Simulation summary

K2NaAuO (P4/mmm) was studied in GGA-PBEsol, where its shear modulus (VRH average) equals 14.92 GPa, its Young's modulus E in the Hill approximation equals 37.31 GPa, its second-order elastic constant C11 equals 50.79 GPa, its second-order elastic constant C12 equals 7.13 GPa and its second-order elastic constant C13 equals 12.76 GPa. zinc dioxide (Pa-3, #205) (+1% isotropic strain within the (001) plane) was studied in GGA-PBEsol, where its min. optical phonon freq. at Γ (imag. as negative) equals 124.3 1/cm. Within DD-RSH-CAM with spin-orbit coupling, sulvanite Cu3NbTe4 is found to have a theoretical band gap E_g of 1.60 eV. Zr2Cu2Zn15 (R-3m, #166) was studied in r2SCAN with the coupling to phonons, where its Sommerfeld coefficient γ (r2SCAN, SOC-corrected where applicable) equals 16.24 mJ/(mol K²). Within HSE06 hybrid DFT, InAlSe2 (Cm, #8) is found to have a theoretical band gap E_g of 1.10 eV. Within HSE06 hybrid DFT, AuHf4N3 (P63/mmc) is found to have a theoretical E_g^SOC of 0.00 eV. Within r2SCAN meta-GGA, Rb3MgF6 (I4/m, #87) is found to have a Mg–F nearest-neighbor distance of 1.96 angstrom and a Rb–F nearest-neighbor distance of 2.69 angstrom. CsErTa6Br18 (P-31c, #163) was studied in r2SCAN+rVV10, where its CBM effective mass equals 5.20 mₑ. Within r2SCAN meta-GGA, Au2Zn4Sn (P42/mnm, #136) is found to have a spectral reflectance R(λ) at 450 nm of 75 %, a spectral reflectance R(λ) at 550 nm of 77 %, a spectral reflectance R(λ) at 633 nm of 78 % and a spectral reflectance R(λ) at 650 nm of 78 %. Within r2SCAN meta-GGA, Rb2B4O5(OH)4·H2O (P-1) is found to have an O 2p electron count per atom (filled states) of 5.0 and a DOS-weighted average of E − E_VBM over occupied O 2p states of -2.87 eV. Within HSE06 hybrid DFT, C10H16Br2N2O2S (P-1, #2) is found to have a theoretical smallest valence-to-conduction band separation at the same k-point of 4.80 eV and a theoretical E_g^SOC of 4.70 eV. Within r2SCAN meta-GGA, Sc6Pd7Al16 (Fm-3m, #225) is found to have an ω_max of 378 1/cm, a mean phonon frequency of 216 1/cm, a Debye temperature from the mean phonon frequency of 415 K, a largest gap in the vibrational density of states (VDOS) of 16 1/cm, a zero-point energy of 40.2 meV per atom and a specific heat c_v at 298 K of 0.452 J/g·K. CsI2 (C2/m, #12) (-2% isotropic strain within the (100) plane) was studied in r2SCAN+D3(BJ), where its direction-averaged optical dielectric constant equals 4.189 and its orientationally averaged refractive index in the long-wavelength limit equals 2.047. Within r2SCAN meta-GGA, Ru6GaGe (P-6m2, #187) (remark: doubtful: the average over energy may be far from the value at the Fermi level itself, and can even change the other way) is found to have a density of states within about 0.4 eV of the Fermi energy of 1.270 states/eV per atom. NiPd2Pt (P4/mmm, #123) was studied in r2SCAN meta-GGA, where its theoretical E_g^SOC equals 0.00 eV. Sr2RhRuO6 (R-3, #148) was studied in r2SCAN shifted to the HSE06 gap, where its theoretical E_onset − E_g equals 0.11 eV, its direct absorption onset at α = 10 μm⁻¹ equals 1.60 eV, its direct contribution to the absorption coefficient at 589 nm equals 47 per μm and its ideal PCE at 0.5 μm absorber thickness (direct transitions only) equals 29.5 %. Within r2SCAN+rVV10, Y5CTe5 (C2/m, #12) is found to have an Y–C nearest-neighbor distance of 2.51 angstrom and an Y–Te nearest-neighbor distance of 2.99 angstrom. Mn2Ge (P63/mmc) (spins alternating (11-20) planes) was studied in HSE06 hybrid DFT, where its density of states within about 0.4 eV of the Fermi energy equals 0.303 states/eV per atom and its maximum local spin moment equals 3.832 μ_B. Within r2SCAN+U, Na2UF6 (Immm) is found to have a B/G of 2.09, a longitudinal elastic wave velocity (v_l) of 3.99 km/s, a transverse acoustic velocity of 2.16 km/s, an average acoustic velocity of 2.41 km/s, a Debye temperature of 298 K and a κ_L,min of 0.80 W/mK. Within r2SCAN meta-GGA, Hf2Cu2Be15 (R-3m) is found to have a NN Be–Be separation of 2.16 angstrom, a Cu–Be nearest-neighbor distance of 2.29 angstrom and a Hf–Cu nearest-neighbor distance of 2.65 angstrom. Within r2SCAN+rVV10, Cs2PuSe2Cl2 (I4/mmm, #139) is found to have a Pu–Cl nearest-neighbor distance of 2.72 angstrom, a Pu–Se nearest-neighbor distance of 2.75 angstrom and a Cs–Cl nearest-neighbor distance of 3.45 angstrom. Within r2SCAN with HSE06 band edges, the Va_O defect in Lu2WO6 (P2/c, #13) (Wyckoff site 4g, x = 0.35, y = 0.03, z = 0.07) (remark: further charges may be stable) is found to have a zero-phonon line (ZPL) for hole capture at q = +1 of 3.55 eV, a relaxation energy for hole capture in charge state +1 of 1.53 eV, a free-to-bound emission peak (radiative hole capture, initial q = +1) of 2.01 eV and an emission linewidth at 300 K for hole capture by the +1 charge state of 0.75 eV. C12H7N2O7Pr (Cc) was studied in r2SCAN+rVV10, where its average Bader charge of Pr equals 2.34 e, its average Bader charge of C equals 0.58 e, its average Bader charge of O equals -1.28 e, its average Bader charge of N equals -1.34 e and its average Bader charge of H equals 0.34 e. stannite-type Cu2CoSiS4 was studied in r2SCAN meta-GGA, where its B/G equals 2.31, its longitudinal elastic wave velocity (v_l) equals 5.87 km/s, its transverse acoustic velocity equals 3.08 km/s, its average acoustic velocity equals 3.44 km/s, its Debye temperature equals 394 K and its κ_L,min equals 0.99 W/mK. The 119Sn Mössbauer resonance in CaHgSn (P63mc, #186) was studied in r2SCAN meta-GGA, where its isomeric shift of Sn referred to CaSnO3 or SnO2 equals 1.95 mm/s, its Sn quadrupole splitting equals -0.29 mm/s, its electric field gradient V_zz at Sn equals 3.52 ×10²¹ V/m² and its Sn quadrupolar asymmetry parameter η_Q equals 0.00. HfB (Cmcm) was studied in r2SCAN meta-GGA, where its volume-normalised absorption cross-section of a small spherical particle in water over 400–700 nm equals 17 μm²/μm³ and its volume-normalised absorption cross-section of a small spherical particle in water over 700–1350 nm equals 6.5 μm²/μm³. Within HSE06 hybrid DFT, Y2Ag2USe6 (P-1, #2) is found to have a theoretical smallest valence-to-conduction band separation at the same k-point of 2.22 eV. Within r2SCAN meta-GGA, strontium metaniobate (P63/mcm, #193) is found to have a VB1–VB2 splitting of 0.10 eV. BaHf6N8 (P2/m) was studied in r2SCAN+rVV10, where its net magnetization equals 0.00 μ_B/atom. Within r2SCAN with HSE06 band edges, the O_i defect in BiScO4 (Cmmm, #65) (Δμ from equilibrium with the host's decomposition products) is found to have a formation energy ΔE_f with the Fermi level at the center of the bandgap of 1.77 eV. Experiment gives MoTe2 (P63/mmc) a smallest direct gap of 1.06 eV (roughly, as the A exciton's energy, at an unstated temperature, by spectroscopic ellipsometry, on exfoliated multilayer flakes). Within r2SCAN+rVV10, molybdenum(IV) telluride (P63mc, #186) (lattice fixed to that of TiTe2) (remark: doubtful: the gap is so narrow that the bands may be crossed or inverted) is found to have a theoretical direct band gap of 0.063 eV. Within r2SCAN+U, Tl2Cu3CrF12 (C2/m, #12) is found to have an opposite-spin valence band edge below the VBM of 0.12 eV and a CBM offset between the two spin channels of 1.53 eV.